At the HSE level, monoclinic Cs2S2O8 (space group P2_1/c) shows a calculated electronic band gap of 6.27 eV.
Measurements on NaAsS2 (P21/c) find a band gap of 2.23 eV. According to rev-vdW-DF2, monoclinic NaAsS2 (space group P2_1/c) has a calculated electronic band gap of 1.24 eV.